First-principles data

Task: estimate the HSE06 + spin-orbit coupling result for Sn4TeS3 (Pm, No. 6).
Answer: undoped conductivity over relaxation time (best conducting, 600 K) 0.016 ×10¹⁸ per Ω m s, undoped conductivity over relaxation time (best conducting, 900 K) 0.24 ×10¹⁸ per Ω m s, undoped conductivity over relaxation time (second, 600 K) 0.013 ×10¹⁸ per Ω m s, undoped conductivity over relaxation time (second, 900 K) 0.18 ×10¹⁸ per Ω m s, undoped conductivity over relaxation time (third, 600 K) 0.0037 ×10¹⁸ per Ω m s and undoped conductivity over relaxation time (third, 900 K) 0.062 ×10¹⁸ per Ω m s

Q: What does a hybrid's calculation of manganese's light (HSE06 ΔSCF on r2SCAN+U's structure, scaled to measurement) give for calcium aluminum oxide (Ca4Al6O13) (I-43m, No. 217)?
A: The energy of Mn²⁺'s emission is 2.462 eV.

Q: What does HSE06 hybrid DFT give for calcium lead aluminum oxide (CaPbAl2O5) (Cm, No. 8)?
A: The calculated smallest direct gap is 3.323 eV and the median energy of the optical transitions is 8.234 eV.

Task: estimate the r2SCAN+U result for cesium neptunium iodide (CsNpI4) (C2/c, No. 15).
Answer: site moments (Np) 3.84 μB

Task: estimate the r2SCAN meta-GGA result for scandium aluminum nitride (Sc9Al3N2) (P-3m1, No. 164).
Answer: rms displacement at 298 K (Sc, c) 0.080 Å, rms displacement at 298 K (Sc, perpendicular to c) 0.081 Å, rms displacement at 298 K (Al, c) 0.082 Å, rms displacement at 298 K (Al, perpendicular to c) 0.082 Å, rms displacement at 298 K (N, c) 0.072 Å and rms displacement at 298 K (N, perpendicular to c) 0.072 Å

Q: What does r2SCAN meta-GGA give for barium platinum silicide (BaPtSi2) (Pmmn, No. 59)?
A: The calculated band gap is 0.0 eV.

Task: estimate the HSE06 hybrid DFT result for the Mg_Sc defect in scandium tungsten oxide (Sc6WO12) (R-3, No. 148).
Answer: transition level above valence band (+2/+1) 0.75 eV, transition level below conduction band (+2/+1) 3.91 eV, transition level above valence band (+1/-1) 1.11 eV and transition level below conduction band (+1/-1) 3.55 eV

Task: estimate the r2SCAN meta-GGA result for ScCo2CP (Cmcm, No. 63).
Answer: plasma frequency 2.83 eV, rms Fermi velocity 2.25 ×10⁵ m/s, resistivity times mean free path 15.2 ×10⁻¹⁶ Ω m², lowest plasma frequency 2.70 eV, highest plasma frequency 2.91 eV and resistivity times mean free path along best axis 14.8 ×10⁻¹⁶ Ω m²

Q: What does r2SCAN+rVV10 give for Ba4Rh (Cmmm)?
A: The volume is 51 Å³/atom.

Q: What does r2SCAN+rVV10 give for a-Si66N20H14 (mass density 2.401 g cm⁻³) (remark: a learned potential made the glass)?
A: The Young's modulus is 123.267 GPa, the mean bond length is 2.122 Å, the formation energy is -0.183 eV/atom and the pressure is 0.808 GPa.

Task: estimate the PET-MAD-S 1.6 (machine-learned potential) result for Nb5W intermetallic (C2/m, No. 12).
Answer: shear modulus (Hill average) 22.50 GPa, Young's modulus (Hill average) 63.57 GPa, highest zone-centre vibration of the computed cell 199.1 cm⁻¹, Poisson's ratio (Hill average) 0.412, longitudinal speed of sound in a polycrystal 3.874 km/s and transverse speed of sound in a polycrystal 1.495 km/s

Task: estimate the DFT (PBEsol) result for Lu3As2Bi (P-3m1).
Answer: lowest optical phonon at the zone centre (negative if imaginary) 69.81 cm⁻¹